DFT results

Calculations on alpha-calcium ((111) biaxial strain, ε = +2%) with PET-OMat-S (machine-learned potential) yield a cell volume per atom of 43.4 Å³ per atom. Experimentally, unstrained Ca (Fm-3m) has a volume of 43.63 Å³/atom (299 K, diffraction).